{"compound": "NiAg2CuIn2", "space_group": "P3m1", "system": "-4.5% biaxial strain in the (0001) plane", "method": "MACE-MPA-0 (machine-learned potential)", "volume [Å³ per atom]": 16.6}
{"compound": "Ag2Pd5Pt2", "space_group": "P-1", "method": "r2SCAN", "volume [Å³ per atom]": 15.4}
{"compound": "Al2O6RuV", "space_group": "P1", "method": "r²SCAN+U", "volume [Å³ per atom]": 9.3}
{"compound": "Cu2Co3O8", "space_group": "P-1", "method": "r²SCAN+U", "volume [Å³ per atom]": 9.0}
{"compound": "NbO4Sc", "space_group": "I4_1md", "method": "r2SCAN", "volume [Å³ per atom]": 11.9}
{"compound": "full-Heusler Co2GaV", "observed": "volume = 12.08 Å³/atom (diffraction)", "method": "optB88-vdW", "volume [Å³ per atom]": 11.9}
{"compound": "C16H13N3O6S", "space_group": "P-1", "method": "r²SCAN+rVV10", "volume [Å³ per atom]": 9.8}
{"compound": "SeV", "space_group": "P6_3/mmc", "observed": "volume = 16.59 Å³/atom (diffraction)", "method": "r2SCAN", "volume [Å³ per atom]": 18.4}
{"compound": "HfFe4Pd", "space_group": "F-43m", "method": "MS1", "volume [Å³ per atom]": 13.2}
{"compound": "C16H6S6", "space_group": "C2/c", "observed": "volume = 12.73 Å³/atom (160 K, diffraction)", "method": "rVV10", "volume [Å³ per atom]": 12.6}
{"compound": "CdCu2Nd2", "space_group": "Cmmm", "method": "PBEsol", "volume [Å³ per atom]": 22.0}
{"compound": "C2N2Se", "space_group": "Cmce", "observed": "C2N2Se (Pbca): volume = 18.94 Å³/atom (200 K, diffraction)", "method": "MACE-MPA-0+D3(BJ) (machine-learned potential)", "volume [Å³ per atom]": 21.9}
{"compound": "SrNpBr6", "space_group": "C2/m", "method": "r²SCAN+rVV10", "volume [Å³ per atom]": 36.0}
{"compound": "Cl7Fr3Mn2", "space_group": "I4/mmm", "method": "r²SCAN+U+rVV10", "volume [Å³ per atom]": 30.1}
{"compound": "Mg2Zr", "space_group": "Cmcm", "method": "r2SCAN", "volume [Å³ per atom]": 22.5}
{"compound": "NiGe3", "space_group": "P-1", "method": "r2SCAN", "volume [Å³ per atom]": 18.0}
{"compound": "Ta5Zr", "space_group": "P2/m", "method": "PBEsol", "volume [Å³ per atom]": 18.3}
{"compound": "Nb3O24P6V", "space_group": "P1", "method": "r²SCAN+U", "volume [Å³ per atom]": 14.1}
{"compound": "Ag2CuSiTe4", "space_group": "I-42m", "system": "+1% uniaxial strain along [001]", "method": "PBEsol", "volume [Å³ per atom]": 27.8}
{"compound": "Be15CdP32Sn16", "space_group": "P-4", "method": "r2SCAN", "volume [Å³ per atom]": 20.2}
{"compound": "Br2GaI", "space_group": "C2/m", "system": "4 GPa", "method": "rev-vdW-DF2", "volume [Å³ per atom]": 29.8}
{"compound": "Mo2O8RbTm", "space_group": "C2/c", "method": "r2SCAN", "volume [Å³ per atom]": 13.1}
{"compound": "As2HO6P", "space_group": "P2_1/c", "method": "r²SCAN+rVV10", "volume [Å³ per atom]": 13.4}
{"compound": "BHfO5Rh", "space_group": "P2_1/c", "method": "r2SCAN", "volume [Å³ per atom]": 9.9}